Simulation summary

hexagonal ZrHfNb₂N₄ (#187) was studied in PET-OMAD-S (machine-learned potential), where its lowest zone-center optical phonon frequency (negative if imaginary) equals 98.18 cm^-1.

tetragonal Cu₂TlS₂ (#139) was studied in DFT (PBE), where its average volume per atom equals 19.8 Å^3/atom. Experiment gives Cu2TlS2 (I4/mmm) a volume of 19.09 Å³/atom (diffraction).

Within DFT-LDA, trigonal BaCa₂Sb₂ (#164) is found to have an average volume per atom of 36.3 Å^3/atom.

tetragonal Tl₂HgSnS₄ (#121) was studied in DFT (r2SCAN), where its D_calc equals 6.74 g/cc, its signed distance to the hull of all other phases (positive above) equals 17 meV per atom and its cohesive energy equals 2.87 eV atom⁻¹. In experiments on it, the density is 6.876 g/cm³ (tetragonal, calculated from X-ray cell).

The (101̄0) surface of hexagonal MgAu₃ (#194) was studied in DFT (r2SCAN), where its work function Φ equals 4.85 eV.

Within DFT (r2SCAN), orthorhombic Mg₂InSbN₄ (#31) is found to have an average volume per atom of 13.9 Å^3/atom.

Within RPBE, NbTiMo2 (Fm-3m) is found to have a density of electronic states g(E) within roughly 0.2 eV on either side of the Fermi level of 1.077 states/eV per atom and a mean magnitude of the group velocity on the Fermi surface of 5.122 10⁵ m/s.

Within a relaxation time of 10 fs in r2SCAN with spin-orbit coupling, trigonal InGeTe (#164) (temperature: 600, doping: 20) is found to have a maximum n-type power factor at 600 K (τ = 10 fs) of 6.1 μW/(cm K²) and a p-type power factor maximised over carrier concentration at 600 K for a 10 fs scattering time of 7.2 μW/(cm K²).

monoclinic Na₂BiSbS₄ (#10) was studied in hybrid DFT (HSE06), where its calculated band gap equals 1.65 eV.

zinc-blende CdTe (#216) (external pressure of 6 GPa) was studied in MACE-MPA-0 (machine-learned potential), where its average volume per atom equals 32.4 Å^3/atom. When CdTe (F-43m) at ambient pressure is measured, the volume is 34.01 Å³/atom (diffraction).

monoclinic NbOCl₂ (#5) was studied in r2SCAN+D4, where its average volume per atom equals 20.6 Å^3/atom.

Within DFT (PBE), monoclinic TiTaSe₂Te₂ (#6) is found to have a formation energy from the elements of -0.74 eV atom⁻¹.